First-principles data

hexagonal WC; DFT (r2SCAN); volume: 10.4 Å³ per atom [experiment: volume 10.38 Å³/atom (300 K, diffraction)]
Hf3MoN4 (P-6m2, hexagonal); DFT (r2SCAN); elastic constant C33: 544.7 GPa; elastic constant C44: 83.16 GPa; Poisson's ratio (Hill average): 0.304; longitudinal speed of sound in a polycrystal: 6.016 km/s; transverse speed of sound in a polycrystal: 3.192 km/s; elastic Debye temperature: 474.7 K
PtCu3 (Pm-3m); DFT (PBE); lowest optical phonon at the zone centre (negative if imaginary): 134.4 cm⁻¹
Ga2Si4O11 (P1, triclinic); DFT (r2SCAN); electronic permittivity: 2.44; lowest optical vibration at Γ: 79 cm⁻¹; highest vibration at Γ, with the longitudinal shift: 1263 cm⁻¹
NdMg5Cu2 (Cmcm); DFT (r2SCAN); volume: 21.2 Å³ per atom
galena (PbS) (Fm-3m, cubic), +2.4% biaxial strain in the (001) plane; DFT (PBEsol); calculated smallest direct gap: 0.332 eV [experiment: unstrained PbS (rocksalt, Fm-3m): smallest direct gap 0.41 eV (300 K)]
Ar2K3F3 (Immm, orthorhombic); r2SCAN+rVV10; density: 2.26 g/cm³; cohesive energy: 2.88 eV/atom
α-CaF2, +1.5% uniaxial strain along [001]; PBEsol+D3(BJ); energy relative to the unstrained cell: 1.314 meV/atom; uniaxial stress, positive in tension: 2.208 GPa
rock-salt KBr (Fm-3m, cubic); GW (G0W0@PBE); calculated band gap: 7.09 eV [experiment: band gap 7.5 eV (NaCl structure, approximate value)]
Li2NiF4 (P1, triclinic); hybrid DFT (HSE06); net magnetic moment: 0.17 μB per atom
Ba5Co2O10 (I422, tetragonal); r2SCAN+U (remark: the magnetic order is undecided); largest atomic moment: 2.72 μB; magnetisation: 0.37 T; size of the spin polarisation at Fermi level: 100 %; lead of parallel spins over the best other order: 3 meV per magnetic atom
CoCr4O10 (P42/mnm, tetragonal); r2SCAN+U; density: 5.09 g/cm³; energy above competing phases: 43 meV/atom; states at Fermi level: 0.16 per eV per atom
Y2Pt6Cu11 (R-3m, rhombohedral); DFT (r2SCAN); density: 12.31 g/cm³; cohesive energy: 4.92 eV/atom; states at Fermi level: 0.29 per eV per atom
Pb2SnSTe2 (P-3m1); DFT (PBEsol); bulk modulus: 50 GPa
CsKNiAs2 (Cmcm, orthorhombic); DFT (r2SCAN); density: 4.41 g/cm³; energy above competing phases: -17 meV/atom; cohesive energy: 2.94 eV/atom
Mg(NO3)2 (Pa-3, cubic); DD-r2SCANH; calculated band gap: 8.94 eV